First-principles data

gamma-TeO2 / r2SCAN / high-frequency dielectric constant ε∞ (r2SCAN) 4.41; vs expt.: TeO2 (alpha, tetragonal paratellurite, P41212): electronic permittivity = 5.38 (single crystal, along c, 300 K, FT-IR reflectance)
SrZn2P2 (space group P-3m1) / PET-OMat-S (machine-learned potential) / κl,avg (300 K) 6.171 W/(m·K) / lattice contribution to the thermal conductivity normal to the c axis at 300 K 6.692 W/(m·K) / lattice thermal conductivity κL along c at 300 K 5.130 W/(m·K) / average lattice thermal conductivity of the isotopically pure crystal at 300 K 6.425 W/(m·K)
ordered Cd0.5Mg0.5S (space group P3m1) / PET-OMAD-S (machine-learned potential) / bulk modulus K 57 GPa
CuBSeS (space group I212121), temperature: 300, bands: hse06, carriers: holes, doping: 19 / AMSET (r²SCAN's bands fitted to HSE06's, with spin-orbit coupling) / AMSET hole mobility along the second-best axis at 300 K 290 cm²/(V s) / ratio of POP to total scattering rate for holes in the pristine crystal at T = 300 K 92 % / polar optical phonon scattering rate of holes in the pure crystal at 300 K 8.5 per ps / Seebeck coefficient calculated with AMSET at 300 K and a hole concentration of 10¹⁹ cm⁻³ 266 μV K⁻¹
Al6P5N (space group P31m) / PBE / formation energy per atom -0.7 eV/atom
senarmontite (Sb2O3) / G0W0 from r²SCAN / calculated smallest vertical QP gap minus fundamental QP gap (G₀W₀ without e–h interaction) 0.25 eV
VNiP (space group Pnma) / r2SCAN / highest magnetic moment on any atom 1.28 Bohr magnetons / magnetization 0.00 T / abs(P(EF)) 0.0 % / E(lowest non-FM order) − E(FM) -39 meV per magnetic atom
GeHfO4 (space group P63mc), neutral Ge-on-Hf antisite, 36-atom cell, from the pure elements / MACE-MPA-0 (machine-learned potential) / energy of formation 5.8 eV